Simulation summary

N2TaTi (space group #164) by DFT (r2SCAN) (remark: without LO-TO splitting) => highest-frequency Γ mode without LO–TO splitting 517 cm-1
Ag2F6RhTl (space group #148) by DFT (r2SCAN) => magnetic moment 0.00 μ_B/atom
SnSe with 10^19.45 sodium dopant atoms per cubic centimetre, synthesized at 475 °C with the anion share set to 1 by HSE (33% exact exchange) defect energies in mass action => log₁₀ of the free-hole density nh in cm⁻³ 19.46, log₁₀ of the concentration of compensating charges in cm⁻³ 15.31, chemical-potential supersaturation -0.0244 eV
O6V2W (space group #136) by DFT (r2SCAN) => density 6.69 g/cm³, E_hull (compound itself excluded from the hull) -21 meV atom⁻¹, cohesive energy of the solid 6.36 eV per atom; vs experimental value: density 6.64 g/cm³ (trirutile, powder, X-ray density)
CoCuLaO5Sr (space group #99) by DFT (r2SCAN) => cell volume per atom 12.9 Å³/atom
BiMo2NaO8 (space group #82) by hybrid DFT (HSE06) => theoretical energy gap 3.58 eV
C2CsLuO6 (space group #115) by hybrid DFT (HSE06) => optical permittivity ε_opt 2.21, frequency of the softest optical mode at the Brillouin-zone center 38 cm-1, highest Γ-point phonon frequency including LO–TO splitting 1638 cm-1
rocksalt hafnium(III) nitride, under biaxial strain of +2% in the (001) plane by DFT-PBEsol => lowest zone-centre optic mode frequency (negative when imaginary) 445.6 cm-1, phonon resistivity ρph perpendicular to c at T = 300 K 14.64 μΩ·cm, c-axis resistivity due to electron-phonon scattering at 300 K 11.13 μΩ·cm, electron-phonon coupling constant λ 0.806, electron mean free path λ (300 K) 5.191 nm; vs experimental value: unstrained HfN (Fm-3m): resistivity 33 μΩ cm (295 K, handbook value); unstrained HfN (fcc, Fm-3m): resistivity 33 μΩ cm
Sc3SiC (space group P4/mbm) by DFT-PBE => cell volume per atom 17.3 Å³/atom
CsH (caesium hydride) (space group #140) by hybrid DFT (HSE06) => theoretical smallest direct gap 3.55 eV; vs experimental value: CsH (Fm-3m): band gap 4.4 eV (at zero pressure)
B2Mn3 (space group #127) by DFT-PBE => maximum magnetic moment on an individual atom 1.42 Bohr magnetons, magnetic polarization J 1.09 T, abs(P(EF)) 26 %, ferromagnetic stabilization energy relative to the lowest competing magnetic order 12 meV per magnetic atom
zincblende gallium mononitride (space group #216) by a calculation of effective masses (r2SCAN on HSE06's structure, without spin-orbit coupling) => averaged hole mass from the r2SCAN meta-GGA 0.92 m_0, electron density-of-states effective mass 0.18 m_0, electron effective mass in the lightest direction 0.18 m_0, m*e along the heaviest axis 0.18 m_0, CB to CB+1 separation ΔE at the CBM k-point 5.00 eV, valence-band DOS effective mass 2.92 m_0; vs experimental value: electron mass 0.15 m_e (zincblende, band edge); GaN (P63mc): hole mass 0.6 m_e (density-of-states)
CrF3 (space group Imma) by hybrid DFT (HSE06) => cell volume per atom 12.9 Å³/atom
LiZnP (lithium zinc phosphide) (space group #186) by DFT-PBEsol => theoretical smallest direct gap 1.11 eV
hexagonal La2O2S (space group P-3m1), at 16 GPa by LDA (VWN) => harmonic mean of the directional hole effective masses 1.554 m_0
CdTe (cadmium(II) telluride), at 2 GPa by DFT-PBEsol => harmonic mean of the directional hole effective masses 0.150 m_0, G_VRH 13.16 GPa, VRH Young's modulus 36.34 GPa, C11 60.97 GPa, C12 45.67 GPa; vs experimental value: CdTe (F-43m) at ambient pressure: shear modulus 14.2 GPa, C11 53.5 GPa (300 K); CdTe (zincblende, F-43m) at ambient pressure: hole mass 0.75 m_e (300 K), Young's modulus 37 GPa, C12 36.81 GPa (298 K)
rock-salt TiN (space group Fm-3m) by DFT-PBEsol => Γ-point frequency of the computational cell's topmost phonon branch 566.2 cm-1, νH 0.222, isotropic aggregate VP 10.21 km/s, speed of sound (shear waves, polycrystal) 6.102 km/s, ΘD (elastic) 956.4 K; vs experimental value: Poisson's ratio 0.19 (polycrystal, 298 K), longitudinal speed of sound 9.4 km/s (Brillouin scattering), transverse speed of sound 5.72 km/s (Brillouin scattering), Debye temperature 636 K (rock-salt (B1))
NiFe2O4 (diiron nickel tetraoxide) (space group #36) by r2SCAN+U => cell volume per atom 10.5 Å³/atom
delafossite silver indium oxide by PET-MAD-S 1.6 (machine-learned potential) => cell volume per atom 14.7 Å³/atom; vs experimental value: volume 14.63 Å³/atom (diffraction)
As3Na (space group #166) by PET-OMat-S (machine-learned potential) => cell volume per atom 35.7 Å³/atom
VCl2 (space group Pnnm) by r2SCAN+U+rVV10 => theoretical smallest direct gap 2.82 eV
P2SrTc2 (space group #139) by DFT (r2SCAN) => cell volume per atom 18.7 Å³/atom
MoH2 (space group P63mc) by DFT (r2SCAN) => heat of formation 0.06 eV per atom
AlB2-type zirconium boride, uniaxially strained by -0.8% along [11-20] by DFT-PBEsol => electron-phonon coupling constant λ 0.113, electron mean free path λ (300 K) 51.70 nm